Reported measurements

CuMn2O4 (spinel, Fd-3m, Z = 8, 298 K) by measurement -> cell volume V 578 Å³, or 10.32 Å³ per atom
Os3Th7 (D10_2, P63mc, Z = 2) by measurement -> cell volume V 546.5 Å³, or 27.32 Å³ per atom
AgErTe2 (trigonal, CuScS2 type, P3m1, Z = 1, single crystal) by measurement -> cell volume V 112 Å³, or 28.01 Å³ per atom
UTeO5 (Pbcm, 28 atoms per cell, diffraction) by measurement -> cell volume V 428.4 Å³, or 15.30 Å³ per atom